Computed values

crystal	space group	system	functional	remark	result	observed
Ca3Fe3(AsO4)4	P21/c	-	r²SCAN+U	-	DOS effective mass md* of the conduction band 0.50 m0; electron effective density of states (Nc) at 300 K 8.9e+18 per cm³; energy difference from the first conduction band to the next with the same spin 0.20 eV; hole DOS effective mass 24 m0; effective density of states in the valence band at 300 K 2.9e+21 per cm³; spacing between the uppermost valence band and the next one of like spin 0.00 eV	-
Ga on the shared Ge/Si sublattice at the interface of CoSi2(001) with Si0.5Ge0.5(001)	-	1.62×10¹⁴/cm²	DFT-HSE06	another sort of site lies lower; an idealized interface; the same calculation in r2SCAN failed its lab check	n-type SBH modulation by the interfacial dopant, relative to the undoped contact 0.16 eV	-
Sc4Au3Tl	R-3m	at 3 GPa	HISS	-	min. optical phonon freq. at Γ (imag. as negative) 18.93 cm-1	-
AlSc2YN	P4/mmm, #123	-	DFT-r2SCAN	-	nitrogen 2p occupation number per atom 4.2; normalized first moment of the occupied N 2p projected density of states about EF -4.30 eV	-
(001)-oriented CaIrO3-type magnesium metagermanate surface	-	top layer O, then Ge and, on the other side, top layer MgO, then O	DFT-r2SCAN	-	average surface formation energy 1.02 J m-2; height of occupied surface states above the valence-band maximum (VBM) 0.83 eV; half the trace of the mean surface stress tensor (tensile positive) -5.1 N/m	-
potassium dithionate	P321, #150	-	DFT-r2SCAN	-	volume 17.4 Å^3/atom	volume = 17.40 Å³/atom (diffraction)
HfMg14Ca	P-6m2, #187	-	DFT-r2SCAN	-	unscreened free-carrier plasma energy ħω_p 3.81 eV; lowest unscreened intraband plasma energy over electric-field directions 3.39 eV; lowest plasmon energy 11.08 eV; localised surface plasmon Q factor (−ε1/ε2) for 633 nm light 1.3; opaque-surface solar absorptance α_sol 20 %; visible light transmittance of a 10 nm film 24 %	-
MoGeAs	C2/m, #12	-	DFT-HSE06	-	volume 16.5 Å^3/atom	-
HfCrAs2	P-3m1, #164	under biaxial strain of +2% in the (0001) plane	DFT-PBEsol	-	average DOS within approximately ±0.4 eV of the Fermi level 0.497 states/eV per atom; maximum zone-centre vibrational frequency of the computational cell 257.3 cm-1; highest spin moment of any atom 2.555 Bohr magnetons; ΔE vs. the undeformed cell 7.063 meV/atom; average in-plane stress (σxx + σyy)/2 (tensile > 0) 3.096 GPa	-
Sr3Pt7In2	R-3m	-	DFT-r2SCAN	-	electric field gradient Vzz at In -15.1 ×10²¹ V/m²; In quadrupolar asymmetry parameter ηQ 0.00; absolute value of the nuclear quadrupole coupling constant of indium 282 MHz; frequency of the uppermost In NQR line 47.0 MHz	-
beryllium phosphinate	P4_12_12, #92	free carriers (electrons)	HSE06 with spin–orbit coupling	-	thermopower S with 1e+18 carriers/cm³ at 600 K -741 uV/K; thermopower S with 1e+19 carriers/cm³ at 600 K -543 uV/K; thermopower S with 1e+20 carriers/cm³ at 600 K -346 uV/K; thermopower S with 1e+21 carriers/cm³ at 600 K -164 uV/K	-
(30-1)-oriented NbHf4ScSi4 surface	Pm, #6	-	DFT-r2SCAN	-	surface energy σ 2.31 J m-2	-